Computed values

Task: estimate the r2SCAN+U result for Na5Ni2(CO3)2(PO4)2 [Pm].
Answer: E above hull 21 meV/atom and density 3.08 g cm⁻³

Q: What does r2SCAN+U give for ZnNiTiO4 [Imma]?
A: The E above hull is 18 meV/atom and the density is 5.28 g cm⁻³.

Q: What does r2SCAN meta-GGA give for Rb2TlPuO6 [I4/mmm]?
A: The E above hull is 1 meV/atom, the cohesive energy is 4.30 eV/atom, the density is 7.18 g cm⁻³ and the formation energy with SOC is -1.963 eV/atom.

Task: estimate the r2SCAN meta-GGA result for BiAlO3 [P4mm].
Answer: E above hull 54 meV/atom, cohesive energy 5.14 eV/atom, density 7.98 g cm⁻³ and formation energy with SOC -2.165 eV/atom
In the lab, BiAlO3 (perovskite, R3c) shows a density of 8.201 g/cm³ (from unit-cell volume).

Q: What does r2SCAN meta-GGA give for Gd(SeO3)Br [Pnma]?
A: The E above hull is 0.0 meV/atom, the cohesive energy is 4.81 eV/atom and the density is 5.03 g cm⁻³.

Q: What does r2SCAN+rVV10 give for Fr2Rb2OAt2 [I4/mmm]?
A: The E above hull is 12 meV/atom, the density is 5.58 g cm⁻³ and the formation energy with SOC is -1.337 eV/atom.

Q: What does r2SCAN+rVV10 give for RbLiErCl5 [C2/c] (remark: 4f levels left out)?
A: The E above hull is 38 meV/atom and the density is 3.16 g cm⁻³.

Q: What does r2SCAN+rVV10 give for Tl4La3NpS8 [R-3m]?
A: The E above hull is 13 meV/atom, the cohesive energy is 4.90 eV/atom, the density is 6.31 g cm⁻³ and the formation energy with SOC is -1.623 eV/atom.

Q: What does r2SCAN meta-GGA give for Li2BeH4 [P21/c]?
A: The E above hull is 0.0 meV/atom, the cohesive energy is 2.69 eV/atom and the density is 0.76 g cm⁻³.

Q: What does r2SCAN meta-GGA give for FrNaSO4 [P21/m]?
A: The E above hull is 15 meV/atom, the density is 4.51 g cm⁻³ and the formation energy with SOC is -1.964 eV/atom.

Q: What does r2SCAN meta-GGA give for Y2Zr24O51 [Pmm2]?
A: The E above hull is 55 meV/atom, the cohesive energy is 7.46 eV/atom and the density is 5.96 g cm⁻³.

Q: What does r2SCAN+rVV10 give for CaIrF6 [C2/m]?
A: The E above hull is 23 meV/atom, the cohesive energy is 4.52 eV/atom, the density is 5.42 g cm⁻³, the formation energy with SOC is -2.659 eV/atom and the SOC-corrected cohesive energy is 4.46 eV/atom.

Q: What does r2SCAN+rVV10 give for PbBrCl5 [C2/c]?
A: The E above hull is 128 meV/atom, the cohesive energy is 2.19 eV/atom, the density is 2.83 g cm⁻³ and the formation energy with SOC is -0.572 eV/atom.

Task: estimate the r2SCAN+U result for FrRa2Cr2F11 [I4/mmm].
Answer: E above hull 0.0 meV/atom, density 5.61 g cm⁻³ and formation energy with SOC -3.516 eV/atom

Task: estimate the r2SCAN+U result for Fe3OF5 [Pm].
Answer: E above hull 27 meV/atom and density 4.37 g cm⁻³

Q: What does r2SCAN meta-GGA give for Rb2Ge4O7 [P-3m1]?
A: The E above hull is 0.0 meV/atom, the cohesive energy is 4.62 eV/atom and the density is 4.26 g cm⁻³.

Q: What does r2SCAN+U give for CaCu3Co4O12 [Im-3] (remark: One compound that might be among its lowest competing phases, Cu5Co19O32 (structure by analogy, space group R3m, with 56 atoms in its primitive cell), went uncalculated, so the energy above the hull may be too low)?
A: The E above hull is 47 meV/atom.

Q: What does r2SCAN+U+rVV10 give for Rb2AgCrCl6 [Fm-3m]?
A: The E above hull is 0.0 meV/atom and the density is 3.59 g cm⁻³.

Q: What does r2SCAN+U give for Ce6NbO12 [R-3] (remark: One compound that might be among its lowest competing phases, Ce16O27 (from the Materials Project, space group P1, with 86 atoms in its primitive cell), went uncalculated, so the energy above the hull may be too low)?
A: The E above hull is 0.0 meV/atom.

Q: What does r2SCAN meta-GGA give for EuBr2·H2O [Pnma]?
A: The E above hull is 0.0 meV/atom, the cohesive energy is 3.78 eV/atom and the density is 4.90 g cm⁻³.

Task: estimate the r2SCAN meta-GGA result for Na3B3O4(OH)4 [Cc].
Answer: E above hull 1 meV/atom, cohesive energy 4.99 eV/atom and density 2.29 g cm⁻³

Task: estimate the r2SCAN+rVV10 result for C4H8BNaO4 [C2/c].
Answer: E above hull 188 meV/atom, cohesive energy 4.60 eV/atom and density 1.65 g cm⁻³

Task: estimate the r2SCAN+rVV10 result for TbYGeBr2 [P3m1] (remark: 4f levels left out).
Answer: E above hull 0.0 meV/atom and density 5.53 g cm⁻³

Task: estimate the r2SCAN meta-GGA result for Cs2TeOF4 [Cmcm].
Answer: E above hull 0.0 meV/atom, cohesive energy 3.71 eV/atom, density 4.60 g cm⁻³ and formation energy with SOC -2.458 eV/atom